Computed values

KLi6BiO6 in R-3m by DFT-HSE06 → calculated band gap 3.25 eV
Li2AcBS4 in I-42m by DFT-r2SCAN → calculated band gap 2.28 eV
AgZnF6 in R-3 by DFT-HSE06 → calculated band gap 1.54 eV
Ag2FeSiS4 in Pc by DFT-r2SCAN → calculated band gap 0.80 eV
LaYTe2 in R3m by DFT-HSE06 → calculated band gap 0.00 eV
K2MgTe2 in Ibam by DFT-r2SCAN → calculated band gap 2.94 eV
Cu0.75Ag2.25PSe4 in Pmn21, random alloy by DFT-HSE06 → calculated band gap 1.34 eV
NiTe in R-3m, uniaxially strained by -1% along [1-100] by HSE12s+SOC → calculated band gap 0.00 eV
Rb3AgMn2Br8 in P-3m1 by DFT-HSE06 → calculated band gap 3.68 eV
PbTaF7 in P21/m by DFT-r2SCAN → calculated band gap 5.67 eV
MgTe in F-43m by HSE06+D3 → calculated band gap 3.49 eV; vs measured: band gap 3.5 eV (quoted in the Experimental column of Table 1)
SnGeSi in P3m1 by TASK → calculated band gap 0.19 eV
Sc(SO4)Cl in P4/nmm by DFT-HSE06 → calculated band gap 5.84 eV
Al2Ge2O7 in C2/c by DFT-HSE06 → calculated band gap 5.63 eV
Mg2MnO3 in Immm by DFT-HSE06 → calculated band gap 3.80 eV
Sr4Al6WO16 in I-4 by DFT-HSE06 → calculated band gap 5.21 eV
RhZr6Br15 in Im-3m by DFT-HSE06 → calculated band gap 1.57 eV
C24H18Cu2I2N4O3 in C2 by DFT-HSE06 → calculated band gap 2.38 eV
MnIr2Al4, thin (0001)-oriented layer, around 13 Å in thickness, indices relative to the ordered structure's axes by HSE03 → calculated band gap 0.00 eV
Ca2Zn2SiGe(11-20) in P-6m2, 6.3 Å thin film by HSEsol → calculated band gap 0.00 eV
Sc2Ru3RhAl4 in P4mm by DFT-r2SCAN → calculated band gap 0.00 eV
Sr3Pd2Pt2Ga4 in P-3m1 by DFT-r2SCAN → calculated band gap 0.00 eV
Eu3Mn2AmO8 in Amm2 by DFT-HSE06 → calculated band gap 0.00 eV
MgAlNbWN4 in P3m1 by DFT-HSE06 (remark: without spin-orbit coupling) → calculated band gap 0.00 eV